Q: What does r2SCAN+rVV10 give for orthorhombic Sr2CaSe3 in #71 (temperature: 300 K)?
A: The κ_L is 9.3 W/m·K, the lattice contribution to thermal conductivity in the isotopically pure limit is 9.7 W/m·K, the lattice thermal conductivity at a crystallite size of 100 nm is 5.8 W/m·K, the phonon thermal diffusivity D_ph is 6.7 mm²/s, the volumetric heat capacity at constant volume is 1.38 MJ/(m³ K) and the specific-heat-weighted anharmonic phonon linewidth in percent of frequency is 0.83.

Q: What does DFT-r2SCAN give for tetragonal ordered Ge0.25Si0.75 in #115 (temperature: 300 K)?
A: The κ_L,a is 92 W/m·K, the b-axis lattice thermal conductivity is 92 W/m·K and the LTC along the c-axis is 70 W/m·K.
Experiment gives Ge0.25Si0.75 (alloy, amorphous) a thermal conductivity of 0.76 W/(m K) (298 K, sputtered film, out-of-plane) and a thermal conductivity of 0.76 W/(m K) (298 K, cross-plane, sputtered film).

Task: estimate the DFT-r2SCAN result for rhombohedral tristrontium tungstate (Sr3WO6) in #148 (temperature: 300 K).
Answer: κ_L 5.3 W/m·K, lattice contribution to thermal conductivity in the isotopically pure limit 5.3 W/m·K, lattice thermal conductivity at a crystallite size of 100 nm 3.1 W/m·K, phonon thermal diffusivity D_ph 2.5 mm²/s, volumetric heat capacity at constant volume 2.10 MJ/(m³ K) and specific-heat-weighted anharmonic phonon linewidth in percent of frequency 2.3

Task: estimate the DFT-r2SCAN result for orthorhombic Ba4InSbO8 in #65 (temperature: 600 K).
Answer: κ_L 1.8 W/m·K, lattice contribution to thermal conductivity in the isotopically pure limit 1.8 W/m·K, lattice thermal conductivity at a crystallite size of 100 nm 1.5 W/m·K, phonon thermal diffusivity D_ph 0.76 mm²/s, volumetric heat capacity at constant volume 2.38 MJ/(m³ K) and specific-heat-weighted anharmonic phonon linewidth in percent of frequency 6.3

Task: estimate the r2SCAN+rVV10 result for monoclinic silicon(IV) sulfide (SiS2) in #14 (temperature: 600 K).
Answer: κ_L 2.2 W/m·K, lattice contribution to thermal conductivity in the isotopically pure limit 2.3 W/m·K, lattice thermal conductivity at a crystallite size of 100 nm 1.9 W/m·K, phonon thermal diffusivity D_ph 1.3 mm²/s, volumetric heat capacity at constant volume 1.71 MJ/(m³ K) and specific-heat-weighted anharmonic phonon linewidth in percent of frequency 2.0

Task: estimate the DFT-r2SCAN result for orthorhombic ruthenium(IV) sulfide (RuS2) in #58 (temperature: 300 K).
Answer: κ_L,a 28 W/m·K, b-axis lattice thermal conductivity 32 W/m·K and LTC along the c-axis 41 W/m·K
When RuS2 (Pa-3) is measured, the thermal conductivity is 20 W/(m K) (polycrystal, 300 K).

Task: estimate the DFT-r2SCAN result for trigonal zinc monosulfide (ZnS) in #156 (temperature: 300 K).
Answer: κ_L 26 W/m·K, lattice contribution to thermal conductivity in the isotopically pure limit 28 W/m·K, lattice thermal conductivity at a crystallite size of 100 nm 8.8 W/m·K, phonon thermal diffusivity D_ph 13 mm²/s, volumetric heat capacity at constant volume 1.91 MJ/(m³ K) and specific-heat-weighted anharmonic phonon linewidth in percent of frequency 1.8
In experiments on ZnS (phase not stated), the thermal conductivity is 27 W/(m K) (polycrystal, CVD, multispectral grade).

Q: What does r2SCAN+U give for monoclinic BaCoTeO6 in #5 (temperature: 600 K)?
A: The κ_L,a is 3.8 W/m·K, the b-axis lattice thermal conductivity is 3.2 W/m·K and the LTC along the c-axis is 2.1 W/m·K.

Task: estimate the DFT-r2SCAN result for orthorhombic SrMgSi in #62 (temperature: 600 K).
Answer: κ_L 1.8 W/m·K, lattice contribution to thermal conductivity in the isotopically pure limit 1.8 W/m·K, lattice thermal conductivity at a crystallite size of 100 nm 1.4 W/m·K, phonon thermal diffusivity D_ph 1.1 mm²/s, volumetric heat capacity at constant volume 1.60 MJ/(m³ K) and specific-heat-weighted anharmonic phonon linewidth in percent of frequency 3.5

Q: What does DFT-r2SCAN give for triclinic CuMg2(PO4)2 in #2 (temperature: 300 K)?
A: The κ_L,a is 15 W/m·K, the b-axis lattice thermal conductivity is 12 W/m·K and the LTC along the c-axis is 11 W/m·K.

Q: What does DFT-r2SCAN give for monoclinic Cu2ScO4 in #15 (temperature: 600 K)?
A: The κ_L,a is 7.0 W/m·K, the b-axis lattice thermal conductivity is 5.6 W/m·K and the LTC along the c-axis is 7.0 W/m·K.

Task: estimate the DFT-r2SCAN result for tetragonal BaNbO2N in #99 (temperature: 600 K).
Answer: κ_L 5.1 W/m·K, lattice contribution to thermal conductivity in the isotopically pure limit 5.1 W/m·K, lattice thermal conductivity at a crystallite size of 100 nm 4.0 W/m·K, phonon thermal diffusivity D_ph 1.9 mm²/s, volumetric heat capacity at constant volume 2.64 MJ/(m³ K) and specific-heat-weighted anharmonic phonon linewidth in percent of frequency 4.0